Simulation summary

formula & space group & system & lab value & theory & remark & result \\
\hline
rock-salt calcium oxide & - & r2SCAN-optimized structure & formation enthalpy = -635.09 kJ/mol & RPA & - & formation energy -3.24 eV/atom \\
orthorhombic Sb$_2$Se$_3$(100) on a monoclinic As$_2$Te$_3$(001) substrate & - & - & - & r2SCAN+rVV10 & - & work of separation 0.25 J/m²; shortest distance across 3.15 Å; interface dipole -0.08 eV \\
FeIr$_3$ & Pm$\bar{3}$m & absolute temperature 600 K & - & r²SCAN & - & cubic forces at classical thermal displacements percent of harmonic 22; four phonon percent of heat carrying phonons scattering 17; tunnelling percent of conductivity 5 \\
AcSe$_2$Tl & R$\bar{3}$m & - & - & GGA-PBEsol & - & static dielectric constant 20.2 \\
V6GaGe & Pm-3 & - & - & r²SCAN & - & elongation of the equilibrium shape 1; flatness of the equilibrium shape 1; mean surface energy of the equilibrium shape 2.208 J/m²; formation energy of a 5 nm particle -0.075 eV per atom; sphericity of the equilibrium shape 0.97 \\
InMgNSc$_2$ & P4/mmm & - & - & DFT-LDA & - & volume 16.4 Å³/atom \\
AlSbSe$_3$ & Cmc2$_1$ & - & - & r2SCAN+rVV10 & has imaginary modes & most imaginary phonon frequency -10 cm-1; highest phonon frequency 438 cm-1; highest longitudinal phonon frequency at gamma 438 cm-1 \\
TaN(11$\bar{2}$0) [P$\bar{6}$2m] on a cubic CaTe(100) substrate & - & - & - & r2SCAN+rVV10 & - & shortest distance across 2.42 Å \\
CaNiO$_8$P$_2$Sr & P$\bar{1}$ & - & - & r2SCAN+U & - & bulk over shear modulus 2.03; longitudinal sound speed 6.07 km/s; transverse sound speed 3.31 km/s; mean sound speed 3.69 km/s; Debye temperature 474 K; minimum lattice thermal conductivity 1.3 W/(m K) \\
Cu$_3$GaLa$_2$ & Pmm2 & - & - & r²SCAN & - & electrons per atom (filled shells, La 5d) 2.3; band centre from the Fermi level (filled shells, La 5d) -2.22 eV; electrons per atom (filled shells, La 4f) 0.2; band centre from the Fermi level (filled shells, La 4f) -1.62 eV; electrons per atom (filled shells, Cu 3d) 9.7; band centre from the Fermi level (filled shells, Cu 3d) -3.18 eV \\
Mg$_2$S$_3$Sr & P$\bar{3}$m1 & - & - & PBEsol+D3(BJ) & - & hole mass (harmonic mean over directions) 0.460 m_e \\
Sn3TeSe8 & R-3m & - & - & r2SCAN+rVV10 & - & rms displacement along one axis at 298 K (Sn) 0.115 Å; rms displacement along one axis at 298 K (Te) 0.112 Å; rms displacement along one axis at 298 K (Se) 0.116 Å \\
Ba$_3$MoO$_9$Ti$_2$ & C2/m & - & - & r2SCAN+U & - & rms displacement along one axis at 298 K (Ba) 0.071 Å; rms displacement along one axis at 298 K (Ti) 0.070 Å; rms displacement along one axis at 298 K (Mo) 0.052 Å; rms displacement along one axis at 298 K (O) 0.077 Å \\
Ga$_2$SnTe & I$\bar{4}$2d & - & - & r²SCAN & - & magnetic moment 0.00 μB/atom \\
Se$_2$Sr & C2/c & - & - & r2SCAN+rVV10 & - & distance to the next valence band 0.25 eV \\
Cu2TiTe3 & C2/m & - & - & r2SCAN+SOC & The undoped crystal's own electrons and holes change the coefficient by 10 μV/K or more up to 10²⁰ per cm³ at 300 K, up to 10²⁰ at 600 K and up to 10²⁰ at 900 K, and the second set's often at heavier doping and lower temperature too. Those values hang on the overlap, and on giving electrons and holes the same relaxation time. r2SCAN can close a real gap & undoped conductivity over relaxation time (300 K) 2.6 ×10¹⁸ per Ω m s; undoped conductivity over relaxation time (600 K) 6.4 ×10¹⁸ per Ω m s; undoped conductivity over relaxation time (900 K) 10 ×10¹⁸ per Ω m s \\
amorphous Sn47Ga25Zn23In5 oxide & - & - & - & r2SCAN+rVV10 & a learned potential made the glass & harmonic heat capacity (100 K) 0.178 J/(g K); harmonic heat capacity (150 K) 0.263 J/(g K); harmonic heat capacity (200 K) 0.329 J/(g K); harmonic heat capacity (250 K) 0.378 J/(g K); harmonic heat capacity (300 K) 0.414 J/(g K); harmonic heat capacity (400 K) 0.461 J/(g K) \\
CrAs & P63/mmc & - & CrAs (B31 (MnP type), Pnma): density = 6.81 g/cm³ & r²SCAN & - & shear modulus 67.0 GPa; Young's modulus 165 GPa; Poisson ratio 0.23; density 6.31 g/cm³; hydrostatic bulk modulus 102 GPa; universal anisotropy index 0.57 \\
YAg4Si2 & Cmmm & - & - & r²SCAN & metallic, and in good metals electrons carry most of the heat & bulk over shear modulus 2.47; longitudinal sound speed 4.61 km/s; transverse sound speed 2.36 km/s; mean sound speed 2.65 km/s; Debye temperature 300 K; minimum lattice thermal conductivity 0.75 W/(m K) \\
RbIn2TiI6 & P1 & - & - & r2SCAN+U+rVV10 shifted to the HSE06 gap & - & refractive index at long wavelengths 2.28; electronic permittivity 5.22; refractive index at 589 nm 2.38; birefringence at long wavelengths 0.120; birefringence at 589 nm 0.419; onset of direct absorption at 1 per μm 1.73 eV \\
K$_2$NpPd$_2$Se$_4$ & C2/m & - & - & r2SCAN+rVV10 & - & resistivity times mean free path along worst axis 364 ×10⁻¹⁶ Ω m²; spin polarisation of current -2 % \\
As$_3$Ca$_2$Ni$_4$Pt & P$\bar{4}$m2 & - & - & r²SCAN & - & formation energy -0.65 eV/atom \\
CdSSe$_2$Zn$_2$ & I$\bar{4}$m2 & - & - & DFT-LDA & - & hole mass (harmonic mean over directions) 0.222 m_e \\
ClMoO$_4$Sm & C2/m & - & - & HSE & 4f levels left out & theoretical band gap 3.92 eV \\
BaAsSe3 & P21/c & Cl on Se's site, site 4e at 0.13 0.19 0.95 & - & HSE & further charges may be stable & transition level above valence band (+1/-1) 1.17 eV; transition level below conduction band (+1/-1) 1.25 eV \\
C$_{12}$H$_9$ClN$_4$OS & P$\bar{1}$ & - & - & r2SCAN+rVV10 & - & nearest neighbours (H–N) 1.03 Å; nearest neighbours (C–H) 1.08 Å; nearest neighbours (C–O) 1.21 Å; nearest neighbours (C–N) 1.33 Å; nearest neighbours (C–C) 1.38 Å; nearest neighbours (C–S) 1.66 Å \\
BiOSbZn & P4/nmm & - & - & LAK & - & density of states within about 0.2 eV of the Fermi level 0.159 states/eV per atom \\
LiBSnO4 & I-4 & - & - & PBEsol+D3(BJ) & - & theoretical band gap 2.93 eV \\
cubic gallium arsenide & - & [110], [001] shear strain component = +1.5% & unstrained GaAs (F-43m): electron mobility = 8500 cm²/(V s) (300 K, handbook's upper value for pure samples), hole mobility = 450 cm²/(V s) (295 K, Hall mobility) & PBEsol on HSE06 bands+SOC & - & electron mobility at 300 K (mean over directions) 9542 cm²/(V s); hole mobility at 300 K (mean over directions) 577.0 cm²/(V s) \\
potassium chromite & R$\bar{3}$m & absolute temperature 300 K & - & r2SCAN+U & - & cubic forces at classical thermal displacements percent of harmonic 15; four phonon percent of heat carrying phonons scattering 7; tunnelling percent of conductivity 1 \\
Ba$_3$O$_4$Sr & Cmmm & - & - & r²SCAN & - & strongest infrared line 91 cm-1; strongest infrared line's intensity 1125 km/mol; total infrared intensity 5782 km/mol; highest polar longitudinal frequency 423 cm-1 \\
Ag2Ba6CdSi4Te16 & I-42d & temperature: 300 & - & Boltzmann equation in PET-MAD, on a structure that the potential relaxed and DFT didn't & - & mean lattice thermal conductivity at 300 K by the Boltzmann equation in a learned potential 0.47 W/(m K); lattice thermal conductivity in its best direction at 300 K by the Boltzmann equation in a learned potential 0.49 W/(m K); lattice thermal conductivity in its worst direction at 300 K by the Boltzmann equation in a learned potential 0.45 W/(m K); ratio of the best direction's lattice thermal conductivity to the worst's at 300 K by the Boltzmann equation in a learned potential 1.09; mean lattice thermal conductivity with one isotope of each element at 300 K by the Boltzmann equation in a learned potential 0.47 W/(m K); mean width of the phonons, as a share of their frequency, at 300 K by the Boltzmann equation in a learned potential 4.58 % \\